Calculated properties

| formula | space group | case | method | average volume per atom [Å3/atom] | measured |
|---|---|---|---|---|---|
| Au₂KCsF₈ | Imm2, #44 | - | HSE06 | 19.0 | - |
| Ni₂Ru₄Ti₂B | I4/mmm, #139 | - | MACE-MPA-0 (machine-learned potential) | 12.9 | - |
| Bi₁₅TlO₈F₃₂ | P1, #1 | - | r2SCAN+rVV10 | 13.7 | - |
| Nb₃O | R-3c, #167 | - | r2SCAN | 14.9 | - |
| V14MoRh | P4/mmm | - | r2SCAN | 13.4 | - |
| Hg₄MgSTe₄ | Imm2, #44 | - | r2SCANh | 32.5 | - |
| Bi₅MnNd₃ | P6₃/mcm, #193 | - | r2SCAN+rVV10 | 28.7 | volume 28.09 Å³/atom (193 K, diffraction) |
| HgCd₃STe₃ | Pm, #6 | 1.5 GPa | r2SCAN | 31.6 | - |
| CuCsAs | C2/m, #12 | -1% equibiaxial strain in (100) | PET-OMAD-S (machine-learned potential) | 29.4 | - |
| AlGa₄BN₂As₄ | Cm, #8 | - | PBEsol | 17.2 | - |
| Na4ZnAs2 | R-3m | - | PET-OMat-S (machine-learned potential) | 27.4 | - |
| Y2SnC | R-3m | - | LDA | 21.1 | - |